DFT results

## Mg2SeS [P-4m2]
r²SCAN results
ε(0): 6

## LaCuGa2Al4 [P4/mmm, no. 123]
r²SCAN results
Ga 4s orbital occupancy per atom: 1.0
centroid of the occupied Ga 4s PDOS (EF = 0): -7.59 eV
Ga 4p orbital occupancy per atom: 2.3
centroid of the occupied Ga 4p PDOS (EF = 0): -3.48 eV
Al 3p orbital occupancy per atom: 2.1
centroid of the occupied Al 3p PDOS (EF = 0): -4.02 eV

## AgAu2TaSe4 [P-42m, no. 111]
r2SCAN+rVV10 results
ρ: 7.46 g/cm³
formation energy ΔEcp relative to the most competing phases: 90 meV/atom
cohesive energy of the solid: 4.08 eV/atom

## Fr2KAt3 [P-3m1, no. 164]
r2SCAN+rVV10 results
m*_DOS (electrons): 0.27 m_e
effective conduction band density of states (300 K): 3.6e+18 cm^-3
ΔE to next CB: 1.35 eV
hole mass: 3.3 m_e
hole DOS mass mdh: 4.3 m_e
effective density of states for holes at T = 300 K: 2.3e+20 cm^-3

## Au2PdSn [F-43m]
r²SCAN results
unscreened plasma frequency: 7.12 eV
square root of the mean-square Fermi velocity: 9.46 ×10⁵ m/s
ρλ: 10.5 ×10⁻¹⁶ Ω m²

## Ba2Al2Te5 [R-3m, no. 166]
r²SCAN results
theoretical minimum direct energy gap: 0.40 eV

## K4Pr3NpS8 [R-3m]
r2SCAN+rVV10 results
NN Np–S separation: 2.84 Å
NN Pr–S separation: 2.88 Å
NN K–S separation: 3.20 Å

## Ni3TeO8 [P2, no. 3]
r2SCAN+U results
magnetization: 0.39 T
electron spin polarisation at εF: 98 %

## Hg2BeTe3 [Cmc2_1, no. 36], substitutional Co impurity at the Hg site, in the growth limit that most favours this defect
r2SCAN+rVV10 with HSE06 band edges results
midgap formation energy: 0.44 eV

## NbMnFeSn [F-43m, no. 216]
r²SCAN results
R at λ = 450 nm: 51 %
R at λ = 550 nm: 47 %
R at λ = 633 nm: 53 %
R at λ = 650 nm: 53 %

## SrZn2F6 [P-31m, no. 162]
evGW0@r2SCAN results
theoretical Eg: 9.3 eV

## P4/nmm TaMoN(001) on P4132 Mo3Al2C(100)
r2SCAN+rVV10 results
work of separation per unit area: 3.01 J/m2
shortest interatomic distance across the interface: 1.96 Å
work function difference (TaMoN minus Mo3Al2C): -1.79 eV

## stannite CuZn2InS4 [I-42m]
r2SCAN with spin–orbit coupling results
spin splitting of the valence band: 0.00 meV
spin-splitting coefficient αVB: 0.07 eV Å
SOC-induced conduction-band spin splitting: 0.00 meV

## Y6RuO12 [R-3, no. 148], (0001) slab, outermost layer 3 O, subsurface 3 O and 3 Y
r²SCAN results
local magnetic moment of the topmost Ru atoms: 0.57 Bohr magnetons

## YFeCrO5 [P2_1/c, no. 14]
r2SCAN+U results
second-order elastic constant C44: 77.1 GPa
second-order elastic constant C55: 81.9 GPa
second-order elastic constant C66: 83.2 GPa
second-order elastic constant C15: 0.7 GPa
second-order elastic constant C25: -4.1 GPa
second-order elastic constant C35: 5.6 GPa

## BaPt2Zn5 [Immm]
r²SCAN results
unscreened plasma frequency: 4.65 eV
square root of the mean-square Fermi velocity: 6.15 ×10⁵ m/s
ρλ: 15.9 ×10⁻¹⁶ Ω m²
smallest intraband plasma frequency: 3.62 eV
maximum Drude plasma frequency: 5.41 eV
product of bulk resistivity and mean free path (ρ0λ) along the optimal axis: 12.8 ×10⁻¹⁶ Ω m²

## film of cubic ScS(100) on B1 NdSb(100)
r2SCAN+rVV10 results
work of separation per unit area: 0.718 J/m2
shortest interatomic distance across the interface: 3.07 Å
work function difference (ScS minus NdSb): -1.14 eV

## Pb3Sn2S3Te2 [Cm], Se substituting for S (next to 5 Pb and 1 Sn), 1 in 9
r²SCAN results
a-axis length: 14.29 Å
b-axis lattice constant: 4.338 Å
c-axis length: 11.04 Å
average distance from the dopant site to its 6 nearest neighbors: 3.120 Å
relative variation of the volume per atom: 0.588 %

## Ti2RuZn [P4/mmm, no. 123]
r²SCAN results
⟨q_Bader⟩(Ti): 1.32 e
⟨q_Bader⟩(Ru): -1.64 e
⟨q_Bader⟩(Zn): -1.00 e

## Zr3MoRh2 [P4/mmm, no. 123]
r²SCAN results
Fermi-level DOS projected onto Zr 4d orbitals (per eV per Zr atom): 0.46
Fermi-level DOS projected onto Mo 4d orbitals (per eV per Mo atom): 1.02
Fermi-level DOS projected onto Rh 4d orbitals (per eV per Rh atom): 0.38

## HfZr2Pt [Imm2, no. 44]
r²SCAN results
Fermi-level DOS projected onto Hf 5d orbitals (per eV per Hf atom): 1.08
Fermi-level DOS projected onto Zr 4d orbitals (per eV per Zr atom): 1.04
Fermi-level DOS projected onto Pt 5d orbitals (per eV per Pt atom): 0.23

## MgFeSi4O10 [P4/ncc, no. 130]
HSE results
theoretical Eg: 4.4 eV

## TaOBr3 [I4/mmm, no. 139]
r²SCAN results
remark: without LO-TO splitting
ω_max(Γ): 897 cm-1

## Na2CaP2O7 [P-1, no. 2]
r²SCAN results
mh* (7° from a*): 9.9 m_e
effective mass of holes at 14° to the b-axis: 29 m_e

## Mg2SnSiAs4 [I-42m, no. 121]
HSE results
remark: doubtful: it includes the strain energy of another functional's geometry
E_f: -0.4 eV/atom

## NbRu [Cmmm]
r²SCAN results
volume per atom: 16 Å^3/atom
observed: NbRu (P4/mmm): volume = 15.88 Å³/atom (diffraction)

## MgGa2PbN4 [I-42m, no. 121]
LDA results
volume per atom: 13 Å^3/atom

## Pd6Zn5In [Cmmm]
r²SCAN results
unscreened plasma frequency: 6.83 eV
square root of the mean-square Fermi velocity: 10.7 ×10⁵ m/s
ρλ: 12.0 ×10⁻¹⁶ Ω m²
smallest intraband plasma frequency: 5.96 eV
maximum Drude plasma frequency: 8.26 eV
product of bulk resistivity and mean free path (ρ0λ) along the optimal axis: 8.66 ×10⁻¹⁶ Ω m²

## Hf0.53Al0.47O1.284N0.321 glass
r2SCAN+rVV10 results
remark: a learned potential made the glass; this method failed its lab check; its conductivities tend to be low
vibrational thermal conductivity at 100 K in the Allen–Feldman model: 0.363 W m-1 K-1
vibrational thermal conductivity at 150 K in the Allen–Feldman model: 0.530 W m-1 K-1
vibrational thermal conductivity at 200 K in the Allen–Feldman model: 0.666 W m-1 K-1
vibrational thermal conductivity at 250 K in the Allen–Feldman model: 0.770 W m-1 K-1
vibrational thermal conductivity at 400 K in the Allen–Feldman model: 0.948 W m-1 K-1
vibrational thermal conductivity at 500 K in the Allen–Feldman model: 1.01 W m-1 K-1

## CrCo2Pt [P4/mmm, no. 123]
r²SCAN results
magnetic moment per atom: 0.0 μ_B/atom

## Gd7Ti8O26 [P1, no. 1]
r2SCAN+U results
second-order elastic constant C24: -22.8 GPa
second-order elastic constant C25: 6.2 GPa
second-order elastic constant C26: -4.1 GPa
second-order elastic constant C34: -17.7 GPa
second-order elastic constant C35: 2.3 GPa
second-order elastic constant C36: -0.7 GPa

## NbIr3 [P6_3/mmc, no. 194]
r²SCAN results
bulk modulus: 338 GPa